DFT results

Experimentally, CdYb2S4 (Fd-3m) has a band gap of 2.5 eV (spinel).
Task: estimate the LAK result for CdYb2S4 thiospinel (on the r2SCAN structure).
Answer: theoretical band gap 0.00 eV

Task: estimate the DFT-HSE06 result for hexagonal SrCa2Br6 in P-62m, #189.
Answer: theoretical band gap 5.03 eV

Task: estimate the DFT-HSE06 result for rhombohedral MnCoAg2Cl6 in R3, #146.
Answer: theoretical band gap 3.68 eV

Q: What does DFT-HSE06 give for tetragonal AlGa2P2As in I-4m2, #119 (-2.25% biaxial strain in the (001) plane, other dimensions held)?
A: The theoretical band gap is 1.94 eV.

When bulk FeAsSe (arsenopyrite type, P21/c) is measured, the band gap is 0.6 eV (ceramic, thermal gap, from resistivity at 600-900 K, resistivity vs temperature).
Q: What does HISS give for the arsenopyrite-type FeAsSe (010) surface (8.7 Å film)?
A: The theoretical band gap is 0.31 eV.

Q: What does DFT-r2SCAN give for rhombohedral Nb5TiB3 in R3, #146?
A: The theoretical band gap is 0.00 eV.

Q: What does rVV10 give for triclinic C6H6BIO2 in P-1, #2?
A: The theoretical band gap is 3.04 eV.

In experiments on PtTh (Cmcm), the band gap is 0 eV (B_f, a metal, no gap).
Q: What does DFT-r2SCAN give for orthorhombic PtTh in Cmcm, #63?
A: The theoretical band gap is 0.00 eV.

Task: estimate the HSE06+D3 result for tetragonal Ga2TeSe2 in I4_1md, #109.
Answer: theoretical band gap 2.42 eV

Task: estimate the DFT-HSE06 result for tetragonal Al2IrCo in P4/mmm, #123 (1 + 1 superlattice).
Answer: theoretical band gap 0.00 eV

Task: estimate the r2SCAN+rVV10 result for Ba5P5Br3 in C2/m.
Answer: theoretical band gap 0.00 eV

Experimentally, LaRu2P2 (I4/mmm) has a band gap of 0 eV (a metal, no gap).
Task: estimate the HISS result for LaRu2P2 in I4/mmm.
Answer: theoretical band gap 0.00 eV

Q: What does N12-SX give for cubic SnRhV in F-43m, #216 (on the lattice of TaRhSn)?
A: The theoretical band gap is 1.37 eV.

Task: estimate the B3LYP result for cryolite (sodium hexafluoroaluminate).
Answer: theoretical band gap 9.30 eV

Task: estimate the DFT-HSE06 result for PbCdSe2 in R3m (on the lattice of PbHgSe2).
Answer: theoretical band gap 1.74 eV

Q: What does DFT-HSE06 give for La2ZnScSe5 in Cmc21?
A: The theoretical band gap is 0.00 eV.

When unstrained SrHfO3 (cubic perovskite, Pm-3m) is measured, the band gap is 6.1 eV.
Task: estimate the mTASK result for tetragonal strontium hafnate (+1.5% biaxial strain in the (100) plane).
Answer: theoretical band gap 5.58 eV

Q: What does DFT-r2SCAN give for triclinic RuCuO3F in P-1, #2?
A: The theoretical band gap is 0.48 eV.

Q: What does DFT-HSE06 give for hexagonal CrCaSb in P-62m, #189?
A: The theoretical band gap is 0.70 eV.

In the lab, MgZn3O4 (alloy, P63mc) shows a band gap of 3.83 eV (film, optical absorption).
Q: What does DFT (LDA) give for MgZn3O4 in P-4m2?
A: The theoretical band gap is 1.27 eV.

Q: What does DFT-HSE06 give for trigonal Al7In5O18 in P-31m, #162?
A: The theoretical band gap is 4.29 eV.

Task: estimate the OFR2 result for L12 Pd3Ti.
Answer: theoretical band gap 0.00 eV

Task: estimate the TM result for tetragonal Ga5CuRu4 in P4/mmm, #123.
Answer: theoretical band gap 0.00 eV

Task: estimate the DFT-r2SCAN result for Hf6MoCu in Pmmm.
Answer: theoretical band gap 0.00 eV